Calculated properties

Formula, Space group, System, Theory, Remark, Result, expt.
ordered W₀.₅Mo₀.₅SeS, P6̄m2, electron trapped by its own lattice distortion, r²SCAN+rVV10, no self-trapped carrier was found, E_trap 0.00 eV, -
ordered Zr₀.₅Ti₀.₅MoC₂, C2/m, -, GGA-PBEsol, without LO-TO splitting, highest phonon wavenumber at q = 0 (without LO–TO splitting) 720 cm⁻¹, -
B₁₂Ho(001) surface, Fm3̄m, 7.4 Å film, GGA-PBEsol, -, magnetization M 0.26 μB per atom, -
rhombohedral AlF₃ (011̄2)/B1 HoN (100) heterojunction, -, -, r²SCAN+rVV10 with HSE06 band edges, 4f levels left out, valence band offset Ev(AlF₃) − Ev(HoN) -9.50 eV; conduction band offset Ec(AlF₃) − Ec(HoN) 0.42 eV, -
CrGeO₅Y(111) surface, Pbam, -, r²SCAN+U, -, specific surface energy 1.64 J/m², -
AgBr₈NpTl₂, P2/m, -, r²SCAN+rVV10, -, cohesion energy 3.07 eV per atom; density 5.70 g/cc; heat of formation with spin-orbit effects included -0.973 eV per atom, -
CDyRh₃, Pm3̄m, -, r2SCAN meta-GGA, -, Bader partial charge averaged over Dy sites 1.63 e; Bader partial charge averaged over Rh sites -0.28 e; Bader partial charge averaged over C sites -0.79 e, -
CaMnO2, Pmmn, -, r²SCAN+U, -, Pugh's ratio B/G 1.95; vl 7.29 km s⁻¹; shear sound velocity 4.02 km s⁻¹; vm 4.48 km s⁻¹; Debye characteristic temperature 578 K; lower limit of lattice thermal conductivity 1.6 W/(m K), -
AlAu₂Sn₂, Cmc2₁, -, r2SCAN meta-GGA, -, formation energy per atom -0.14 eV per atom, -
CaHfO₃, R3c, -, r2SCAN meta-GGA, -, min. optical phonon freq. at Γ (imag. as negative) 160.9 cm⁻¹; ε∞ (isotropic average) 3.992; long-wavelength refractive index n∞ averaged over polarisation directions 1.998; birefringence n∥ − n⊥ relative to the optic axis -0.034, -
W2Fe, I4/mcm, -, r2SCAN meta-GGA, -, unscreened free-electron (Drude) plasma energy 3.01 eV; percentage of solar radiation absorbed by an opaque slab 40 %; VLT (10 nm film) 14 %; bandwidth of hyperbolic dispersion 0.00 eV; mean imaginary dielectric constant ε₂ due to interband transitions at wavelengths of 800 to 2500 nm 50, -
Li2FeGaO4, P2/m, -, r²SCAN+U, -, number of 2p electrons per oxygen atom in filled states 5.1; occupied O 2p band center relative to the valence band maximum -2.79 eV, -
BaSeF, C2/m, (113) surface, r2SCAN meta-GGA, perhaps lowered by a distortion, specific surface energy 0.28 J/m², -
ordered ZrW₀.₅Mo₁.₅, R3̄m, -, r2SCAN meta-GGA, -, modulus of rigidity (G) 68.9 GPa; Young modulus 186 GPa; transverse contraction ratio 0.35; density 9.88 g/cc; bulk modulus B 203 GPa; A^U 0.06, -
O₂PbPd, Imma, hole-type charge carriers, r²SCAN + SOC, "The undoped crystal's own electrons and holes change the coefficient by 10 μV/K or more up to 10¹⁹ per cm³ at 300 K, up to 10²⁰ at 600 K and up to 10²⁰ at 900 K, and the second set's often at heavier doping and lower temperature too. Those values hang on the overlap, and on giving electrons and holes the same relaxation time. r2SCAN can close a real gap. HSE06 gives these bands a gap of 0.94 eV", thermopower at room temperature for a doping level of 1e+18 cm⁻³ 39 μV K⁻¹; thermopower at room temperature for a doping level of 1e+19 cm⁻³ 77 μV K⁻¹; thermopower at room temperature for a doping level of 1e+20 cm⁻³ 61 μV K⁻¹, -
CaIn₂Se₄, Cccm, -, r²SCAN+rVV10, -, formation energy relative to the convex hull 24 meV atom⁻¹; cohesion energy 3.74 eV per atom; density 5.08 g/cc, -
Pt2VS6, P-1, at 300 K, r²SCAN+rVV10, -, median heat-carrier speed in the most thermally conductive direction 2.1 km s⁻¹; κ-weighted median phonon lifetime for transport along the most conductive direction 9.9 ps, -
Mg2HgZn3Te6, P3m1, -, r2SCAN meta-GGA, -, theoretical band gap 1.02 eV, -
AsK₂Tl, P2₁/m, -, r²SCAN+rVV10, -, formation energy relative to the convex hull 0.0 meV atom⁻¹; cohesion energy 2.25 eV per atom; density 4.29 g/cc; heat of formation with spin-orbit effects included -0.448 eV per atom, -
C₂₆H₆F₁₀N₂, P1̄, -, r²SCAN+rVV10, -, hydrostatic pressure coefficient of the energy gap -76.8 meV/GPa; theoretical derivative of the band gap with respect to ln V 1.00 eV; theoretical aV (lowest direct gap) 0.88 eV; bulk modulus B 13.0 GPa, -
HgMgSe₃Zn, P6₃mc, at 6 GPa, r2SCAN meta-GGA, -, effective mass of electrons 0.11 m_e, -
Na₂Zn(SeO₄)₂·2H₂O, P1̄, -, r2SCAN meta-GGA, -, density of states effective mass for electrons 0.50 m_e; effective conduction band density of states (300 K) 9e+18 cm⁻³; splitting between the lowest and second-lowest conduction bands 1.41 eV; effective mass of a hole (m*h) 3.4 m_e; valence-band density-of-states effective mass 3.7 m_e; effective valence band density of states (300 K) 1.8e+20 cm⁻³, -
Pd₂Ta, Cmcm, +1.6% biaxial strain in the (001) plane, r2SCAN meta-GGA, -, mean atomic volume 16.1 Å3/atom, unstrained Pd2Ta (Immm): volume 15.36 Å³/atom (diffraction)
Bi₂SrTe₄(0001) surface, R3̄m, -, the study of adsorption in HSE06 (starting from r²SCAN+rVV10's structures), -, adsorption energy E_ads of CO calculated with the HSE06 hybrid functional 0.00 eV, -
F₆PtZn, R3̄, F monovacancy, r²SCAN with HSE06 band edges, -, transition level ε(0/+) measured from the VBM 1.19 eV; transition level ε(0/+) measured down from the CBM 3.17 eV; transition level ε(-/0) measured from the VBM 3.31 eV; transition level ε(-/0) measured down from the CBM 1.05 eV, -
NiSrZn₃, Pm3̄m, -, r2SCAN meta-GGA, -, NN Ni–Zn separation 2.31 Å; NN Sr–Zn separation 3.27 Å, -
Al2Se2S, I41md, at 600 K, r²SCAN+rVV10, -, "κL 1.9 W/(m K); isotope-pure lattice thermal conductivity (LTC) 1.9 W/(m K); lattice thermal conductivity at a grain size of 100 nm 1.3 W/(m K); lattice thermal diffusivity αL 1.3 mm²/s; CV 1.49 MJ/(m³ K); anharmonic linewidth/frequency (heat-capacity-weighted, %) 4.4", -
Ba₄FSn₂, I4/mmm, -, r2SCAN meta-GGA, -, bandwidth of hyperbolic dispersion 0.00 eV; mean imaginary dielectric constant ε₂ due to interband transitions at wavelengths of 800 to 2500 nm 6.6, -
N₄Sr₄Zr, P1̄, -, r2SCAN meta-GGA, -, me* at 29° from the (010) plane normal 0.34 m_e; conduction-band effective mass at 26° from [101̄] 0.42 m_e; conduction-band effective mass at 7° from [111] 0.53 m_e, -
rhombohedral LaNiO₃, -, "Ni-site Te, 12.5% Te", GGA-PBEsol, -, density of electronic states g(E) within roughly 0.4 eV on either side of the Fermi level 0.283 states/eV per atom; spin polarisation near the Fermi level -31.64 %; total magnetization of the cell 4.98 μ_B; largest on-site spin moment 1.136 μ_B, -
YMo2SbO9, C2/c, -, r2SCAN meta-GGA, -, highest polar LO phonon frequency 996 cm⁻¹, -
CoFeMn₂, F4̄3m, -, r²SCAN + SOC, -, Fe orbital moment for magnetization along the a axis 0.055 μ_B; Co orbital moment for magnetization along the a axis 0.059 μ_B, -